Within DFT-PBEsol, beta-CoAl (+0.75% [110] uniaxial strain) is found to have a computed band gap of 0.00 eV. When unstrained CoAl (Pm-3m) is measured, the band gap is 0 eV (metallic, no gap).

Within DFT-HSE06, monoclinic PtRhSe2I2 in P2/m is found to have a computed band gap of 0.63 eV.

Within PW91, a thin film exposing the (001) face of AlAs (thickness ~8 Å, Ga replacing the outermost Al atoms) is found to have a computed band gap of 0.00 eV.

rhombohedral NbW8Mo in R3m was studied in DFT-r2SCAN, where its computed band gap equals 0.00 eV.

Within PBE0, SiC in Imm2 is found to have a computed band gap of 1.88 eV. In the lab, SiC (4H, P63mc) shows a band gap of 3.2 eV (scanning tunnelling spectroscopy).

Within DFT-HSE06, Mg4ScPS4 in P4/nmm is found to have a computed band gap of 0.00 eV.

Within PBE+D3(BJ), an isolated sheet of InTe (bilayer, parallel stacking, Te over Te) is found to have a computed band gap of 1.20 eV.

VTaC2 in P-6m2 was studied in DFT-PBE, where its computed band gap equals 0.00 eV.

La3GaO6 in Cmc21 was studied in DD-r²SCANH with spin-orbit coupling, where its computed band gap equals 6.49 eV.

Within DFT-r2SCAN, orthorhombic Li2CuO2 in Immm is found to have a computed band gap of 1.31 eV.

rhombohedral CoF3 in R-3c was studied in DFT-r2SCAN, where its computed band gap equals 1.08 eV.

tetragonal ZnBeS2 in I-42d was studied in DFT-HSE06, where its computed band gap equals 4.15 eV.

Within PBE0@PBE, LiHTa2O6 in R3 is found to have a computed band gap of 5.96 eV.

orthorhombic BaLaAgSe3 in Cmcm was studied in DFT-HSE06, where its computed band gap equals 2.30 eV.

Within PBE+SOC, cubic Laves phase LuAl2 in Fd-3m is found to have a computed band gap of 0.00 eV. In the lab, it shows a band gap of 0 eV (C15 (Cu2Mg type), a metal, no gap).

KMgBi in P4/nmm (+0.75% shear strain between [100] and [001]) was studied in r²SCAN0, where its computed band gap equals 1.87 eV. In the lab, unstrained KMgBi (P4/nmm) shows a band gap of 0.02 eV (single crystal, 5.2 K, scanning tunnelling spectroscopy).